We ran DFT (PBE) on KI (space group Fm-3m) and found that its calculated band gap E_g is 3.87 eV. Measurements on it find a band gap of 6.2 eV (rocksalt). When CuAlO2 grown in a hydrogen ambient (10^−0.5 bar, 1100 °C, anion share 0.6, Cu share 1) with Mg at a doping level of 10^20.7 cm⁻³ and given a post-growth anneal at 550 °C is calculated with HSE06 defect energies in mass-action equilibrium (remark: hydrogen from H2 or its compound with the anion, whichever gives it the lower chemical potential), the log10 of the p-type carrier density in 1/cm³ is 18.37 and the log₁₀ of the concentration of compensating charges in cm⁻³ is 14.9.